Computed values

Cr<sub>2</sub>TiS<sub>4</sub> [No. 12] by r2SCAN => net spin moment 0.91 Bohr magnetons per atom
AsP [Cmc21] by r²SCAN+rVV10 => ΔE<sub>f</sub> 0.04 eV atom⁻¹
Na<sub>2</sub>AuBi [No. 63] by r2SCAN => theoretical density 7.02 g/cm3, E<sub>compound</sub> − E<sub>competing</sub> phases -34 meV/atom, atomization energy per atom 2.42 eV atom⁻¹
antiperovskite Ca<sub>3</sub>NSb, -2% biaxial strain in the (111) plane by PBEsol => frequency of the lowest Γ-point optical mode (negative values denote imaginary frequencies) 100.6 cm-1, average κ<sub>L</sub> at room temperature 6.823 W/(m K), in-plane (⊥ c) lattice thermal conductivity at room temperature 7.003 W/(m K), c-axis lattice thermal conductivity at room temperature 6.461 W/(m K), directionally averaged lattice thermal conductivity at room temperature without isotope scattering 6.956 W/(m K)
La<sub>2</sub>Pd<sub>3</sub>Al<sub>5</sub> [No. 72] by r2SCAN => theoretical density 6.12 g/cm3, E<sub>compound</sub> − E<sub>competing</sub> phases 21 meV/atom, atomization energy per atom 4.63 eV atom⁻¹, DOS at the Fermi level 0.50 per eV per atom
SrCaTiO4 [Ama2] by HSE06 => calculated band gap 5.76 eV
Ca3Cu2O4Cl2 [I4/mmm] by r²SCAN+rVV10 => theoretical density 4.09 g/cm3, E<sub>compound</sub> − E<sub>competing</sub> phases -7 meV/atom, atomization energy per atom 4.92 eV atom⁻¹
Gd<sub>6</sub>IrAg<sub>2</sub> [No. 189] by r2SCAN => average volume per atom 27.1 A^3/atom
RbNaTa2O6 [R3m] by LDA => ΔE<sub>f</sub> -2.93 eV atom⁻¹
fluorite-type PtGa2 [Fm-3m] by optB86b-vdW => average volume per atom 17.7 A^3/atom; vs observed: volume = 17.21 Å³/atom (diffraction)
Al3Ni2Tm [P6/mmm, hexagonal] by PBE => theoretical density 6.47 g/cm3, E<sub>compound</sub> − E<sub>competing</sub> phases -7 meV/atom, DOS at the Fermi level 0.39 per eV per atom
Rb<sub>2</sub>Te<sub>2</sub> [No. 55], gap: HSE06, wavelength: 500, thickness: 500 by r²SCAN+rVV10 with independent particles and HSE06's gap => ε<sub>∞</sub> (IPA) 5.66
Ir<sub>2</sub>SiS<sub>3</sub> [No. 4] by r2SCAN => net spin moment 0.00 Bohr magnetons per atom
SmCu2Si2 [I4/mmm] by PBEsol (remark: 4f moments left out) => net spin moment 0.00 Bohr magnetons per atom
Li2CN2 [I4/mmm], at 3 GPa by PBEsol => incompressibility 64 GPa
Na2ZnI4 [I-42m] by r²SCAN+rVV10 => net spin moment 0.00 Bohr magnetons per atom
Li6BeSi2 [R-3m] by PBE => theoretical density 1.27 g/cm3, E<sub>compound</sub> − E<sub>competing</sub> phases 57 meV/atom, atomization energy per atom 2.68 eV atom⁻¹, DOS at the Fermi level 0.26 per eV per atom
TiTaNb [No. 107] by r2SCAN => theoretical density 10.06 g/cm3, atomization energy per atom 6.28 eV atom⁻¹, DOS at the Fermi level 1.90 per eV per atom
MgZr<sub>5</sub>V<sub>4</sub>F<sub>30</sub> [No. 148] by r²SCAN+U => incompressibility 7 GPa
W<sub>2</sub>Se<sub>3</sub>Te [No. 156] by GW (G0W0@LDA) (remark: doubtful) => calculated lowest direct bandgap 1.807 eV
α-germanium telluride by PBE => average volume per atom 29.2 A^3/atom; vs observed: GeTe (Fm-3m): volume = 27.27 Å³/atom (diffraction)
Ti<sub>3</sub>CdC [No. 221], on the lattice of Ti3AlC by PBEsol => average nearest-neighbor distance 2.242 angstrom, mean Cd-site bond distance (CN = 12) 2.928 angstrom
delafossite copper gallium oxide [No. 166], +2% biaxial strain in the (0001) plane by PBEsol => strain perpendicular to the (0001) plane -0.863 %
Na<sub>2</sub>Mn<sub>2</sub>As<sub>2</sub>O<sub>7</sub>(AsO<sub>4</sub>) [No. 5] by r²SCAN+U => theoretical density 3.73 g/cm3, E<sub>compound</sub> − E<sub>competing</sub> phases 53 meV/atom, DOS at the Fermi level 0.12 per eV per atom
SrCaIr<sub>4</sub> [No. 216] by r2SCAN => average volume per atom 18.4 A^3/atom
VSnSe<sub>4</sub> [No. 12], 2D sheet, 1 layer by PBE+D3(BJ) => net spin moment 0.14 Bohr magnetons per atom
MgMoO<sub>4</sub> (magnesium molybdate) [No. 63], temperature: 300 by PET-OMAD, anharmonic (SCPH), static frequency at 300 K (on a structure that the potential relaxed and DFT didn't) => static-limit frequency of the softest q = 0 optical phonon at room temperature from SCPH with a machine-learned force field 105 cm-1
AgCuAl [No. 216], on the lattice of RuCuAl by LDA => D(E) averaged from about 0.2 eV below to about 0.2 eV above E<sub>F</sub> 0.347 states/eV per atom, Fermi velocity averaged over the Fermi surface 12.20 10⁵ m/s
CdSiTe<sub>2</sub> [No. 187] by r²SCAN+rVV10 => calculated band gap 0.00 eV
La2AgSBr5 [Cm] by r2SCAN => E<sub>compound</sub> − E<sub>competing</sub> phases 38 meV/atom
wurtzite indium nitride by PET-OMAD-S (machine-learned potential) => average volume per atom 15.5 A^3/atom; vs observed: volume = 15.39 Å³/atom (diffraction)
Mn<sub>2</sub>SbN<sub>3</sub> [No. 38] by PBE => ΔE<sub>f</sub> 0.12 eV atom⁻¹